formula; space group; system; experiment; method; remark; result
Cr2Pt6B; Fm-3m; -; -; r2SCAN; -; Fermi-level density of states 0.82 per eV per atom
MnPd15Sb4; P4/mmm; -; -; r2SCAN; -; "absolute value of the spin moment μS at the Mn site (SOC included) 4.28 Bohr magnetons; total spin magnetic moment with spin-orbit coupling 4.89 μB per formula unit"
δ3-MoN; -; at 10 GPa; MoN (P63mc) at ambient pressure: volume 10.01 Å³/atom (diffraction); PET-MAD-S 1.6 (machine-learned potential); -; V/N 9.7 Å³ per atom
ErPtGe2; Immm; -; -; r2SCAN; -; ΔHf -0.91 eV/atom
ordered Ni2Sb0.5As0.5; Imma; -; -; r2SCAN; -; "Sb-site Vzz 17.3 ×10²¹ V/m²; quadrupole asymmetry parameter for antimony 0.49; size of the Sb NMR quadrupolar coupling CQ 227 MHz; highest-frequency Sb NQR line 65.2 MHz; As-site Vzz -9.96 ×10²¹ V/m²; quadrupole asymmetry parameter for arsenic 0.93"
Mg2Pb5Se2Te5; R3m; -; -; HSE06; -; computed energy band gap 0.58 eV
monolayer gallium(II) sulfide stacked on monolayer MoTeSe; -; -; -; r2SCAN+rVV10 with HSE06 band edges; this method failed a lab check: barrier for holes; valence band lineup (bottom layer measured from the top layer) 1.06 eV
PbCd2ZnSe4; Cm; +0.8% biaxial strain in the (010) plane; -; MACE-MPA-0 (machine-learned potential); -; "strain energy 0.669 meV per atom; mean in-plane stress (negative in compression) 0.444 GPa"
ScPt2Si; Cmcm; -; -; PET-OMat-S (machine-learned potential); -; V/N 16.2 Å³ per atom
RbUO3Cl; P2_1/m; -; -; r2SCAN shifted to the HSE06 gap; -; "refractive index (589 nm, nearly ⊥ ab plane) 1.81; refractive index for 589 nm light polarised at an angle of 6° to the a-axis 1.85; refractive index at 589 nm for light polarized along b 1.92"
Ba2CaSe3; P-3m1; at 300 K; -; r2SCAN+rVV10; -; "lattice thermal conductivity along the a axis within a single 100 nm grain 3.0 W/m-K; b-axis lattice thermal conductivity of a single 100 nm grain 3.0 W/m-K; lattice contribution to the thermal conductivity along c within one grain of size 100 nm 2.5 W/m-K"
Na2SrCaSb2; P-4m2; 3 + 3 superlattice; -; PET-MAD-S 1.6 (machine-learned potential); -; V/N 34.9 Å³ per atom
EuIn2; Imma; -; EuIn2 (P63/mmc): volume 28.11 Å³/atom (diffraction); r2SCAN; -; V/N 28.2 Å³ per atom
Sr3Pt3Ga; C2/m; -; -; r2SCAN; -; "Ga-site Vzz 4.03 ×10²¹ V/m²; quadrupole asymmetry parameter for gallium 0.10; size of the Ga NMR quadrupolar coupling CQ 16.6 MHz; highest-frequency Ga NQR line 8.34 MHz"
CuMg2O3; C2/m; -; -; r2SCAN; -; "electron effective mass along b 1.0 m0; electron effective mass at 24° from the a axis 2.3 m0; me* at 24° from the ab-plane normal 35 m0"
HfTiSn2C4; P3m1; -2% biaxial strain in the (11-20) plane; -; TASK; -; computed energy band gap 1.63 eV